Calculated properties

Ti2GaO (P63/mmc), (21-30) surface / r2SCAN / specific surface energy: 1.6 J/m²
tetragonal Cs₃Sn₂Br₅Cl₂ (I4/mmm, tetragonal) / r2SCAN+rVV10 / effective mass of electrons in the (001) plane: 0.17 m0 / c-axis electron effective mass: 11 m0
hexagonal delafossite ScCuO₂ / PBEsol+U / computed VBM–CBM gap: 3.1 eV; vs expt.: ScCuO2 (phase not stated): optical gap 3.3 eV
monoclinic In₄NSbPAs (Cm, monoclinic) / MACE-MPA-0 (machine-learned potential) / formation enthalpy: 0.0 eV/atom
triclinic Li₄Sr₄Ga₃AlN₈ (P1̄, triclinic) / an estimate of Ce³⁺'s light (r2SCAN+U ΔSCF and a learned potential's force constants) / estimated Stokes shift of the Ce³⁺ emission: 0.22 eV / estimated FWHM of each of the two Ce³⁺ emission bands at 300 K: 202 meV
cubic platinum ditelluride (Fd3̄m, cubic) / HSE06 / computed VBM–CBM gap: 0.3 eV; vs expt.: PtTe2 (layered 1T, P-3m1): band gap 0.5 eV (monolayer, scanning tunneling spectroscopy)
monoclinic Na₂AgF₆ (P2₁/c, monoclinic) / HSE06 / computed VBM–CBM gap: 2.4 eV
Al₀.₆₂₅Ga₀.₃₇₅As₀.₅Sb₀.₅/In₀.₅Al₀.₅As₀.₈₇₅Sb₀.₁₂₅ heterostructure, coherently strained to (001)-oriented InP / HSE06 + spin-orbit coupling / conduction-band edge of the second layer above that of the first layer: -0.543 eV / valence-band edge of the first layer above that of the second layer: 0.191 eV / computed Eg(first layer): 1.558 eV / computed Eg(second layer): 1.205 eV
tetragonal Y₂Ti₂O₅Te₂ (I4/mmm, tetragonal) / HSE06 / computed energy gap including spin-orbit interaction: 0.00 eV
PtV2Se6 (C2/m) / HISS / maximum spin magnetic moment on a single atom: 1.762 μ_B
rhombohedral MnHf₄S₈ (R3̄m, rhombohedral) / r2SCAN / Mn 3d orbital occupancy per atom: 5.4 / occupied Mn 3d band center relative to the Fermi level: -3.82 eV / Hf 5d orbital occupancy per atom: 2.8 / S 3p orbital occupancy per atom: 4.6 / occupied S 3p band center relative to the Fermi level: -4.38 eV
YRh2Ga (Fm-3m) / r2SCAN / reflectance (λ = 450 nm): 48 % / reflectance (λ = 550 nm): 40 % / reflectance (λ = 633 nm): 52 % / reflectance (λ = 650 nm): 57 %
monoclinic Sc₄TiO₄Se₄(100) slab (C2/m, monoclinic), 6.6 Å film / r2SCAN / computed VBM–CBM gap: 0.0 eV
orthorhombic NbMoPtAl₅ (Pmm2, orthorhombic) / PET-OMAD-S (machine-learned potential) / Hill shear modulus: 80.75 GPa / modulus of elasticity (Hill average): 204.6 GPa / polycrystalline Poisson's ratio ν (Hill average): 0.267 / polycrystalline longitudinal elastic wave velocity vl: 5.979 km s⁻¹ / polycrystalline transverse sound velocity: 3.373 km s⁻¹ / Debye temperature from elastic constants: 451.2 K
orthorhombic Zn(NH₃)CO₃ (Pna2₁, orthorhombic), point defect Gd_Zn / r2SCAN+rVV10 with HSE06 band edges / non-4f unpaired-electron count for net charge +1: 0.00 / non-4f unpaired-electron count for net charge 0: 1 / non-4f unpaired-electron count for net charge -1: 0.00
triclinic BaSc₂(P₂O₇)₂ (P1̄, triclinic) / r2SCAN / frequency of the highest polar LO mode: 1271 cm-1
rhombohedral NaMg₃Al₆Si₆O₁₈(BO₃)₃(OH)₄ (R3m, rhombohedral) / r2SCAN / elastic tensor component C11: 317 GPa / elastic tensor component C12: 107 GPa / elastic tensor component C13: 49.4 GPa / elastic tensor component C33: 176 GPa / elastic tensor component C44: 60.7 GPa / elastic tensor component C14: -11.8 GPa
hexagonal CoPd₅ (P6̄2m, hexagonal) / MS-B86bl / D(E) averaged from about 0.2 eV below to about 0.2 eV above EF: 1.310 states/eV per atom / spin polarisation of the electronic states near the Fermi level: -75.16 % / maximum spin magnetic moment on a single atom: 2.325 μ_B
monoclinic LuI₃O₉ (P2₁/c, monoclinic), on the lattice of EuI3O9 / PBEsol / Debye temperature from elastic constants: 280.2 K
rhombohedral Sc₂FeZn₃ (R3̄m, rhombohedral) / r2SCAN / saturation magnetization: 0.23 T / electron spin polarisation at εF: -12 %
orthorhombic Ba₅P₂OS (Cmc2₁, orthorhombic) / r2SCAN and r2SCAN+rVV10 (remark: signs depend on the cell's orientation) / electronic EO coefficient r13^el: 1.98 pm/V / electronic EO coefficient r51^el: 2.07 pm/V / electronic EO coefficient r42^el: -0.28 pm/V / electronic EO coefficient r33^el: -2.73 pm/V / electronic EO coefficient r23^el: -0.29 pm/V
orthorhombic MnGa₂Cl₄ (Pbam, orthorhombic) / r2SCAN+U+rVV10 / computed smallest valence-to-conduction band separation at the same k-point: 2.79 eV
monoclinic Al₃InS₆ (Cm, monoclinic), +2% biaxial strain in the (001) plane / PBEsol / computed VBM–CBM gap: 2.4 eV
orthorhombic indium oxide (Pbcn, orthorhombic), point defect S_O, site 8d at 0.15 0.39 0.4 / r2SCAN with HSE06 band edges (remark: further charges may be stable) / (0/4+) level relative to the valence band maximum: 1.36 eV / (0/4+) level's depth below the conduction band minimum: 1.12 eV